{"compound": "platinum manganese", "space_group": "No. 51", "method": "LDA", "calculated E_g [eV]": 0.00, "measured": "MnPt (P4/mmm): band gap = 0 eV (metallic, no gap)"}
{"compound": "K₃ReO₄ (potassium rhenium oxide)", "space_group": "No. 121", "method": "r2SCAN", "calculated E_g [eV]": 2.44}
{"compound": "YScInN3", "space_group": "Imm2", "system": "+1.5% uniaxial strain along [001], other dimensions held", "method": "HSE06", "calculated E_g [eV]": 2.23}
{"compound": "ordered LiCl₀.₇₅Br₀.₂₅", "space_group": "No. 221", "system": "+1.2% biaxial strain in the (001) plane", "method": "WC", "calculated E_g [eV]": 5.78}
{"compound": "InPS₄", "space_group": "No. 82", "method": "HSE06", "calculated E_g [eV]": 3.58, "measured": "band gap = 3.44 eV"}
{"compound": "La₂O₂Te₃I₂", "space_group": "No. 164", "method": "r2SCAN+rVV10", "calculated E_g [eV]": 0.88}
{"compound": "SnB₂O₃F₂", "space_group": "No. 157", "method": "HISS", "calculated E_g [eV]": 6.29, "measured": "band gap = 5.1 eV (powder, UV-vis reflectance)"}
{"compound": "BP₀.₄₇₆As₀.₅₂₄O₄", "space_group": "No. 82", "system": "randomly substituted solid solution", "method": "HSE06", "calculated E_g [eV]": 7.36}
{"compound": "CeNi₄PdH₇ (cerium nickel palladium hydride)", "space_group": "No. 216", "method": "HSE06", "calculated E_g [eV]": 0.00}
{"compound": "Fe₃PtAs₄ (iron platinum arsenide)", "space_group": "No. 6", "method": "HSE06", "calculated E_g [eV]": 0.00}
{"compound": "PdIn intermetallic", "space_group": "No. 221", "system": "-1.5% biaxial strain in the (111) plane", "method": "GW (G0W0 from PBE)", "calculated E_g [eV]": 0.00, "measured": "unstrained PdIn (B2, Pm-3m): band gap = 0 eV (a metal, no gap)"}
{"compound": "Na4Dy3ErSe8", "space_group": "R-3m", "method": "HSE06", "remark": "4f levels left out", "calculated E_g [eV]": 2.61}
{"compound": "ScMgAl intermetallic", "space_group": "No. 194", "method": "r2SCAN", "calculated E_g [eV]": 0.00}
{"compound": "CdTi₃O₇ (cadmium titanium oxide)", "space_group": "No. 9", "method": "HSE06", "calculated E_g [eV]": 4.44}
{"compound": "AuScS₂ (gold scandium sulfide)", "space_group": "No. 166", "method": "HSE06", "calculated E_g [eV]": 2.15}
{"compound": "LiBTeO₅", "space_group": "No. 14", "method": "DD-RSH-CAM with spin-orbit coupling", "calculated E_g [eV]": 6.11}
{"compound": "ordered FrBr₀.₄I₀.₆", "space_group": "No. 12", "system": "(110) slab, 20.3 Å film", "method": "HSE12", "calculated E_g [eV]": 4.54}
{"compound": "AgAlSe₂O₈", "space_group": "No. 12", "method": "HSE06", "calculated E_g [eV]": 3.82}
{"compound": "YNiGe2", "space_group": "Cmcm", "system": "(001) surface, 6.2 Å film", "method": "HSE06", "calculated E_g [eV]": 0.00}
{"compound": "IrRhZnGa", "space_group": "F-43m", "system": "-3% biaxial strain in the (110) plane", "method": "PBEsol", "calculated E_g [eV]": 0.00}
{"compound": "Si₆CSn₄Ge", "space_group": "No. 1", "method": "WC", "calculated E_g [eV]": 0.00}
{"compound": "K₂Nb₃Br₉ (potassium niobium bromide)", "space_group": "No. 12", "method": "r2SCAN+rVV10", "calculated E_g [eV]": 1.10}
{"compound": "aluminum nitride", "space_group": "No. 216", "system": "+4.5% uniaxial strain along [001]", "method": "r2SCAN", "calculated E_g [eV]": 3.73, "measured": "unstrained AlN (zinc blende, F-43m): band gap = 5.34 eV (indirect)"}
{"compound": "copper(I) dicyanamide", "space_group": "No. 63", "system": "-1% biaxial strain in the (010) plane", "method": "r2SCAN+D3(BJ)", "remark": "doubtful: it relaxed to a cell whose proportions differ from the given one's by over 8%", "calculated E_g [eV]": 2.35}
{"compound": "C10H9I3N2", "space_group": "P-1", "method": "HSE06", "calculated E_g [eV]": 2.15}
{"compound": "YGe2Si6O", "space_group": "R-3m", "method": "HSE06", "calculated E_g [eV]": 0.87}
{"compound": "CsH2N", "space_group": "P1", "method": "DD-RSH-CAM", "calculated E_g [eV]": 4.91}
{"compound": "scandium trialuminide", "space_group": "No. 166", "method": "revTPSS", "calculated E_g [eV]": 0.00}
{"compound": "TiVMoN3", "space_group": "R3", "method": "r2SCAN", "calculated E_g [eV]": 0.00}
{"compound": "hexagonal InFeO₃", "space_group": "No. 194", "method": "HSE06", "calculated E_g [eV]": 3.07}
{"compound": "LiInAs", "space_group": "P-3m1", "method": "HSE06", "calculated E_g [eV]": 0.44}
{"compound": "Ba₂RbO₆At", "space_group": "No. 148", "method": "HSE06", "calculated E_g [eV]": 3.14}